Calculated properties

formula & symmetry & system & method & remark & result & observed \\
\hline
BiSBr & P2$_1$/m & two-dimensional (2D) nanosheet, 1 layer & HSE06+D3 & - & computed direct gap E$_g$,dir 2.973 eV & BiSBr (Pnma): smallest direct gap = 2.03 eV (film, photothermal deflection spectroscopy) \\
SrHfO$_3$ & P4/mbm & hole-type charge carriers & r²SCAN+SOC & - & peak thermoelectric power factor per relaxation time at 300 K 20 ×10¹⁰ W/(m K² s); peak thermoelectric power factor per relaxation time at 600 K 51 ×10¹⁰ W/(m K² s); peak thermoelectric power factor per relaxation time at 900 K 70 ×10¹⁰ W/(m K² s) & - \\
CuMnIn$_4$S$_8$ & R3m & at 600 K & r2SCAN & metallic, and in good metals electrons carry most of the heat; the lattice part leaves out scattering by electrons, so may be too high & grain-interior phonon thermal conductivity parallel to a at 100 nm grain size 1.3 W/(m K); intragrain lattice thermal conductivity along b for a grain size of 100 nm 1.3 W/(m K); c-axis κ$_{ph}$ within one 100 nm crystallite 1.3 W/(m K) & - \\
PdSeIBr & P-1 & - & r²SCAN+rVV10 & - & zz component of the Br electric-field-gradient tensor in its principal axis system 70.9 ×10²¹ V/m²; EFG asymmetry parameter η at the Br site 0.05; absolute value of eQV_zz/h at the bromine nucleus 530 MHz; Br NQR frequency ν$_{NQR}$ (highest line) 265 MHz & - \\
Nd(ClO$_4$)$_3$ & P6$_3$/m & - & r2SCAN & - & Nd-projected mean phonon frequency 127 cm⁻¹; Cl-projected mean phonon frequency 668 cm⁻¹; O-projected mean phonon frequency 492 cm⁻¹ & - \\
Zr4ZnGa3 & Pmm2 & - & r2SCAN & - & interband ε$_2$ averaged over 800–2500 nm 26 & - \\
EuPaO4 & R-3m & - & r²SCAN shifted to the HSE06 gap & - & refractive index perpendicular to the c axis at 589 nm 2.07; c-axis refractive index at 589 nm 2.14 & - \\
MnTiO$_4$ & Pmc2$_1$ & - & r²SCAN+U & - & heat of formation -2.52 eV atom⁻¹ & - \\